DFT results

At the r2SCAN+rVV10 level, MoO₃ (space group Pm) (remark: without LO-TO splitting) shows a top optical phonon of 1070 cm⁻¹. When MoO3 (Pnma) is measured, the highest zone-centre phonon is 1004 cm⁻¹ (298 K, b_u Mo-O stretch, infrared).
At the r2SCAN+rVV10 level, TlNi₂S₃ (space group P3̄m1) (remark: without LO-TO splitting) shows a top optical phonon of 378 cm⁻¹.
At the DFT (r2SCAN) level, PdAsP (space group Cc) (remark: without LO-TO splitting) shows a top optical phonon of 394 cm⁻¹.
At the DFT (r2SCAN) level, γ′-V₂O₅ (remark: without LO-TO splitting) shows a top optical phonon of 1076 cm⁻¹. Experimentally, V2O5 (Pmmn) has a highest zone-centre phonon of 992 cm⁻¹ (Raman spectroscopy).